DFT results

TiIrCu2 (space group P4/nmm)
functional: optPBE-vdW
volume per atom: 14.0 Å³ per atom

Li5HCl4 (space group I4/mmm)
functional: AM05
volume per atom: 15.9 Å³ per atom

Ni5PdSe8 (space group F-43m)
functional: r2SCAN
volume per atom: 18.2 Å³ per atom

Sc6TaNbO2 (space group Fm-3m)
functional: r2SCAN+rVV10
volume per atom: 17.2 Å³ per atom

TiNbC (space group R3m)
functional: HSE06
volume per atom: 13.5 Å³ per atom

Rb2NaZnF6 (space group Fm-3m)
functional: SevenNet-0 (machine-learned potential)
volume per atom: 16.1 Å³ per atom

Cu2Te2S (space group C2/m), +1.5% biaxial strain in the (001) plane
functional: vdW-DF-cx
volume per atom: 22.6 Å³ per atom

MnFeNiGa (space group F-43m), under 10 GPa pressure
functional: HSE06
remark: doubtful
volume per atom: 12.1 Å³ per atom

La3InAl2 (space group P-3m1)
functional: r2SCAN
volume per atom: 28.9 Å³ per atom

Ta2VRu5B2 (space group P4/mbm)
functional: r2SCAN
volume per atom: 12.7 Å³ per atom

CuF2 (space group Pbca)
functional: r2SCAN+U
volume per atom: 10.8 Å³ per atom
experiment: CuF2 (P21/c): volume = 11.45 Å³/atom (diffraction)

stibnite-type BiSbSe3
functional: r2SCAN+rVV10
volume per atom: 28.0 Å³ per atom

Al2ZrO5 (space group Pbam)
functional: r2SCAN
volume per atom: 12.7 Å³ per atom

Ni2CoSe6 (space group C2/m)
functional: r2SCAN+rVV10
volume per atom: 19.2 Å³ per atom

Sn3P4 (space group P-43m)
functional: r2SCAN
volume per atom: 25.4 Å³ per atom

Ta2Cu3 (space group I4/mmm)
functional: r2SCAN
volume per atom: 14.2 Å³ per atom